Calculated properties

Compound	Symmetry	System	Method	Remark	Result	measured
Ta3MnFe8	P3m1	-	r2SCAN meta-GGA	-	calculated Eg 0.00 eV	-
BaSm2PtO5	P4/mbm	Ba vacancy	HSE06 hybrid DFT	further charges may be stable; 4f levels left out	(-1/-2) thermodynamic transition level above the valence band edge 0.62 eV; (-1/-2) thermodynamic transition level below the conduction band edge 3.28 eV	-
YTe₃	Cmcm	-	r2SCAN+rVV10	-	Drude plasma energy ħΩ_p 6.02 eV; root-mean-square Fermi velocity 14.8 ×10⁵ m/s; resistivity–mean free path product (ρλ) 20.6 ×10⁻¹⁶ Ω m²; lowest Drude plasma frequency 0.57 eV; maximum plasma frequency 7.50 eV; ρλ product along the best axis 13.4 ×10⁻¹⁶ Ω m²	-
Ti₅N₂	C2/c	-	r2SCAN meta-GGA	-	density of states at the Fermi level 0.52 per eV per atom	-
SrMg9Pt2	I41/amd	-	r2SCAN meta-GGA	-	Fermi-level DOS including spin-orbit effects 0.60 per eV per atom	-
Nb₄W₂CoAl	R-3m	-	r2SCAN meta-GGA	-	density of electronic states g(E) within roughly 0.2 eV on either side of the Fermi level 0.483 states/eV per atom; spin polarization near the Fermi level 10.85 %; largest single-site spin moment (m_max) 1.689 μ_B	-
AlTi₄N₃ MAX phase	-	at 600 K	r2SCAN meta-GGA	-	median velocity of phonons carrying heat along the best-conducting direction 3.1 km s⁻¹; median τ of heat-carrying phonons along the κ_max direction 5.9 ps	-
KPuIrO6	Imma	-	r2SCAN+U	-	density of states at the Fermi level 0.17 per eV per atom	-
Mg₃N₂	R-3c	-1% uniaxial strain along [0001]	HSE06 hybrid DFT	-	calculated smallest valence-to-conduction band gap at the same k-point 2.344 eV	unstrained Mg3N2 (Ia-3): band gap 2.8 eV
Na2CuO2	Cmc21	-	r2SCAN meta-GGA	-	mass per unit volume 3.90 g cm⁻³; decomposition energy (negative if stable) 8 meV/atom; E_coh per atom 3.58 eV/atom	-
Cs3HgH5	I4/mcm	-	r2SCAN meta-GGA	-	ab-plane hole mass 0.98 m₀; hole effective mass along the c axis 0.84 m₀	-
CsPbF3	R3c	-	r2SCAN meta-GGA	signs depend on the cell's orientation	electro-optic coefficient r51 5.10 pm/V; electro-optic coefficient r22 5.00 pm/V; electro-optic coefficient r13 5.00 pm/V; electro-optic coefficient r33 3.66 pm/V	-
SrSn₂Te₃	P-3m1	-	TM	-	effective mass of electrons 0.18 m₀	-
Ge(SeO₃)₂	Pa-3	vacancy on the O sublattice (V_O)	DD-RSH-CAM	-	(-1/-2) thermodynamic transition level above the valence band edge 5.96 eV; (-1/-2) thermodynamic transition level below the conduction band edge 0.99 eV	-
BaZnPb	P6₃/mmc	-	r2SCAN meta-GGA	-	Fermi-level DOS including spin-orbit effects 0.16 per eV per atom	-
MgRhZn₄	F-43m	-	r2SCAN meta-GGA	-	L* 77; CIELAB a* (+ red, − green) -9; CIELAB b* -3; CIELAB chroma C* 9	-
BaMn3(CO3)4	R32	-	HSE06 hybrid DFT	-	calculated minimum direct energy gap 5.35 eV	-
BaNi₂In₂	C2/m	-	r2SCAN meta-GGA	-	electron occupation of the 5p subshell per barium atom 5.9; centroid of the occupied Ba 5p PDOS (EF = 0) -13.60 eV; electron occupation of the 3d subshell per nickel atom 9.0; centroid of the occupied Ni 3d PDOS (EF = 0) -1.56 eV; electron occupation of the 5s subshell per indium atom 1.4; centroid of the occupied In 5s PDOS (EF = 0) -5.65 eV	-
Sr(ClO₄)₂·4H₂O	P-1	-	r2SCAN+rVV10	-	elastic constant C45 -2.3 GPa; elastic constant C46 -1.4 GPa; elastic constant C56 -1.9 GPa	-
Ta₂FePd₉	P4/mmm	-	r2SCAN meta-GGA	-	calculated SOC-corrected band gap 0.00 eV	-
CaFe₂O₄	Cmcm	-	r2SCAN+U	-	NN Fe–O separation 1.92 angstrom; NN Ca–O separation 2.28 angstrom	-
Rb₃Ag₂RhCl₉	P-3m1	-	r2SCAN+rVV10	-	average volume per atom 25.2 A^3/atom	-
arsenopyrite-type RuSbS	-	-	r2SCAN shifted to the HSE06 gap	-	long-wavelength limit of the optical refractive index n∞ 4.03; ion-clamped dielectric constant 16.2; real part of the complex refractive index at 589 nm 4.78; double refraction at long wavelengths 0.111; birefringence (λ = 589 nm) 0.435; direct-transition absorption onset at α = 1 × 10⁴ cm⁻¹ 1.76 eV	-
Sc₂IrPd₃Sn₄	P-4m2	-	r2SCAN meta-GGA	-	average volume per atom 20.7 A^3/atom	-